{"compound": "BiAl2SbO6", "space_group": "P63", "method": "r²SCAN+rVV10", "bulk elastic modulus [GPa]": 50}
{"compound": "WOBr4", "space_group": "I4", "method": "r²SCAN+rVV10", "calculated Kane energy parameter of the lowest vertical band-to-band transition [eV]": 1.57}
{"compound": "Ca2Mn3Sb2O12", "space_group": "R3", "method": "DFT (r2SCAN)", "remark": "the magnetic order is undecided", "largest atomic magnetic moment [μB]": 4.08, "saturation magnetisation μ_0M_s [T]": 0.05, "min(E_non-FM) − EFM [meV per magnetic atom]": -18}
{"compound": "MgCo3Ni3Sn6", "space_group": "Cmm2", "system": "+1.6% biaxial strain in the (001) plane", "method": "DFT (PBE)", "density of states N(E) averaged over approximately EF ± 0.4 eV [states/eV per atom]": 0.594, "spin polarisation of the electronic states near the Fermi level [%]": -9.28, "largest local magnetic moment (spin contribution) [μB]": 0.683}
{"compound": "YGa2", "space_group": "P6/mmm", "system": "-2.25% biaxial strain in the (11-20) plane", "method": "DFT (LDA)", "calculated band-gap energy [eV]": 0.0, "observed": "unstrained YGa2 (C32, P6/mmm): band gap = 0 eV (a metal, no gap)"}
{"compound": "Tl3BSe3", "space_group": "P21/m", "method": "DFT (r2SCAN)", "ρ [g/cc]": 7.13, "energy relative to the most stable decomposition products [meV per atom]": -9, "cohesive energy [eV per atom]": 3.26}
{"compound": "Ni2FeSbO6", "space_group": "R3", "method": "r²SCAN+U", "ρ [g/cc]": 6.20, "energy relative to the most stable decomposition products [meV per atom]": 21}
{"compound": "SrAuGa2Si", "space_group": "I4mm", "method": "DFT (PBE)", "cell volume per atom [Å³/atom]": 21}
{"compound": "Ta2VMoC2", "space_group": "P3m1", "method": "DFT (PBEsol)", "formation energy [eV per atom]": -0.5}
{"compound": "MgMnTc2O6", "space_group": "R3", "method": "r²SCAN+U", "magnetic moment [μB/atom]": 0.5}
{"compound": "SnMgGe2N4", "space_group": "Cm", "system": "+2.4% biaxial strain in the (001) plane", "method": "DFT (PBE)", "calculated band-gap energy [eV]": 1.0}
{"compound": "V2O3F4", "space_group": "C2/c", "method": "r²SCAN+U", "calculated band-gap energy [eV]": 2.6}
{"compound": "Cr3GaC", "space_group": "Pm-3m", "method": "DFT (r2SCAN)", "ρ [g/cc]": 6.40, "energy relative to the most stable decomposition products [meV per atom]": 81, "cohesive energy [eV per atom]": 4.19, "N(EF) [per eV per atom]": 0.41}
{"compound": "K3Na2Mn5O10", "space_group": "C2/m", "method": "r²SCAN+U+rVV10", "largest atomic magnetic moment [μB]": 3.33, "saturation magnetisation μ_0M_s [T]": 0.00, "min(E_non-FM) − EFM [meV per magnetic atom]": -46}
{"compound": "CrB2", "space_group": "P63/mmc", "method": "DFT (PBE)", "formation energy [eV per atom]": -0.4, "observed": "CrB2 (P6/mmm): formation enthalpy = -119 kJ/mol (at 298 K, by solute-solvent drop calorimetry)"}
{"compound": "RbNaZnTe2", "space_group": "Cmc21", "method": "r²SCAN+rVV10", "ρ [g/cc]": 3.86, "energy relative to the most stable decomposition products [meV per atom]": 74, "cohesive energy [eV per atom]": 2.62}
{"compound": "AuCuSn2", "space_group": "P-3m1", "method": "DFT (PBE)", "formation energy [eV per atom]": -0.1}
{"compound": "rock-salt PbSe", "system": "at 6 GPa", "method": "DFT (r2SCAN)", "length of lattice vector a [Å]": 5.987, "ρ [g/cc]": 8.856, "mean nearest-neighbour distance [Å]": 2.994, "shortest Pb nearest-neighbour distance [Å]": 2.994, "maximum distance from Pb to its first-shell neighbors [Å]": 2.994, "volume change [%]": -9.012, "observed": "PbSe (clausthalite, Fm-3m) at ambient pressure: density = 8.1 g/cm³ (288 K); PbSe (halite, Fm-3m) at ambient pressure: a = 6.124 Å (298 K)"}
{"compound": "IrSiO4", "space_group": "P-421m", "method": "DFT (PBE)", "ρ [g/cc]": 8.32, "energy relative to the most stable decomposition products [meV per atom]": 182, "cohesive energy [eV per atom]": 5.67, "N(EF) [per eV per atom]": 0.37}
{"compound": "TaTiNbN3", "space_group": "I4mm", "method": "vdW-DF-cx", "density of states N(E) averaged over approximately EF ± 0.2 eV [states/eV per atom]": 0.440}
{"compound": "In3AlN4", "space_group": "R-3m", "method": "DFT (PBEsol)", "lowest optical-branch frequency at the BZ center (negative for an imaginary mode) [cm-1]": 91.88, "Tr(κL)/3 at 300 K [W/(m K)]": 5.992, "phonon thermal conductivity κph in the plane normal to c at 300 K [W/(m K)]": 6.296, "lattice thermal conductivity in the c direction at 300 K [W/(m K)]": 5.385, "isotropic average of the lattice thermal conductivity tensor at 300 K in the absence of isotopic disorder [W/(m K)]": 5.996}
{"compound": "MgSe", "space_group": "Cm", "system": "no spin", "method": "r²SCAN+rVV10", "cell volume per atom [Å³/atom]": 24}
{"compound": "rock-salt RbCl", "space_group": "Fm-3m", "method": "PBE+D3", "calculated band-gap energy [eV]": 4.8, "observed": "band gap = 8.3 eV"}
{"compound": "CaP2O6", "space_group": "P41212", "system": "no spin", "method": "DFT (r2SCAN)", "cell volume per atom [Å³/atom]": 14, "observed": "CaP2O6 (Cc): volume = 13.07 Å³/atom (296 K, diffraction)"}